First-principles data

crystal & space group & system & observed & method & result \\
\hline
Y₂Hf₂N₃ (011̄8) surface & R3̄m & - & - & r²SCAN & work function 2.67 eV \\
Ca2Co17 & R-3m & - & - & r²SCAN & energy of formation 0.04 eV/atom \\
Ba₂Rh₅B₄ & Fmmm & - & - & r²SCAN & volume 15.1 Å³/atom \\
Rh₂VSn & I4/mmm & - & volume 15.04 Å³/atom (diffraction) & PBE0 & volume 15.2 Å³/atom \\
BeAsH & Pmc2₁ & - & - & r²SCAN & distance to the next valence band 1.28 eV \\
strontium sulphite & P2₁/m & temp. 600 K & - & r²SCAN & lattice thermal conductivity (a) 1.6 W/(m K); lattice thermal conductivity (b) 1.3 W/(m K); lattice thermal conductivity (c) 1.1 W/(m K) \\
yttrium zirconate & C2/m & - & - & PBEsol & computed smallest direct gap 4.461 eV \\
Ca₃SSe₂ & P3̄m1 & at 2 GPa & - & r²SCAN & lattice constant a 4.098 Å; lattice constant c 10.05 Å; density 3.525 g/cm³; mean distance to the nearest neighbour 2.888 Å; shortest distance from Se to its first shell of neighbours 2.921 Å; longest distance from Se to its first shell of neighbours 2.922 Å \\